## Y4BBr6 (C2/c, Z = 8, diffraction)
Experimental results
unit cell volume: 2440 Å³

## NiFe2O4 (spinel, Fd-3m, 56 atoms per cell)
Experimental results
unit cell volume: 595 Å³

## CeCuSn (NdPtSb type (low-temperature alpha), P63mc, Z = 2, Guinier powder X-ray diffraction)
Experimental results
unit cell volume: 143 Å³

## Zr3NiSb7 (Pnma, 44 atoms per cell, 295 K, diffraction)
Experimental results
unit cell volume: 990 Å³

## CrBe2 (MgZn2 type, P63/mmc, Z = 4)
Experimental results
unit cell volume: 110 Å³

## ErAsO4 (zircon, I41/amd, 24 atoms per cell)
Experimental results
unit cell volume: 309 Å³

## CsSb (P212121, 16 atoms per cell)
Experimental results
unit cell volume: 739 Å³

## CaCO3 (Ama2, 20 atoms per cell, diffraction)
Experimental results
unit cell volume: 244 Å³